Bismuth
First ionisation energy: 7.29 eV

Polonium
First ionisation energy: 8.42 eV

Astatine
First ionisation energy: 9.32 eV

Radon
First ionisation energy: 10.75 eV